DFT results

Compound  Space group  System  measured  Method  Remark  Result
As₂TiZr₆  #189  -  -  r²SCAN  -  unscreened Drude plasma frequency ħω_p 1.65 eV; lowest of the three principal unscreened plasma energies 1.53 eV; lowest bulk plasmon energy 17.63 eV; negative of the ratio of the real to the imaginary part of the permittivity at 633 nm 0.12; percentage of solar radiation absorbed by an opaque slab 41 %; fraction of daylight transmitted by a 10-nm-thick film 22 %
La₂NiO₆V  #148  +1% biaxial strain in the (0001) plane  -  HSE06  not the ground state  max. atomic spin moment ms 1.697 μB
AlB₂Ni₈  #12  -  -  r²SCAN  -  nearest-neighbour Ni–B distance 2.02 Å; nearest-neighbour Ni–Al distance 2.35 Å
Sc8RuIr2  C2/m  -  -  r²SCAN  -  ε2 at 0.5 eV excluding the intraband (Drude) term 44; ε2 at 0.75 eV excluding the intraband (Drude) term 32; ε2 at 1 eV excluding the intraband (Drude) term 19; ε2 at 1.25 eV excluding the intraband (Drude) term 16; ε2 at 1.5 eV excluding the intraband (Drude) term 19; ε2 at 2 eV excluding the intraband (Drude) term 18
TiMnGe  P-62m  neutral Ge vacancy, site 1a at 0 0 0, Ge-rich  -  r²SCAN  -  defect formation energy (no ionic relaxation) 2.98 eV; change in net magnetisation -0.3 μB
O₈TiV₃  #21  -  -  r²SCAN  -  E_f -2.79 eV/atom
Sr2Fe2F10·H2O  Cmce  -  -  r2SCAN+U  -  formation energy relative to the convex hull 0.0 meV atom⁻¹; density ρ 3.92 g/cm³
Cu₁₆NO₇  #217  -  -  r²SCAN  -  mean atomic volume 12.7 Å³ per atom
NaCl-type HNa  -  hole carriers  -  HSE06 with spin–orbit coupling  -  thermoelectric power (TEP) at room temperature with doping of 1e+18 per cubic centimetre 734 uV/K; thermoelectric power (TEP) at room temperature with doping of 1e+19 per cubic centimetre 536 uV/K; thermoelectric power (TEP) at room temperature with doping of 1e+20 per cubic centimetre 340 uV/K; thermoelectric power (TEP) at room temperature with doping of 1e+21 per cubic centimetre 165 uV/K
HfInPtRh  #119  -  -  HSE06  -  electronic DOS in a window of about ±0.2 eV centered on the Fermi energy 0.128 states/eV per atom
η-AuSn4  Ccce  -  AuSn4 (Aea2): volume = 24.84 Å³/atom (diffraction)  AM05  -  mean atomic volume 25.3 Å³ per atom
Al₃GaO₆  #2  Li_Ga center  -  the study of a defect (r2SCAN, against HSE06's band edges, with one trapped carrier's self-interaction removed)  -  ΔHf of the defect at EF = E_VBM + Eg/2 in its most favorable growth limit 2.01 eV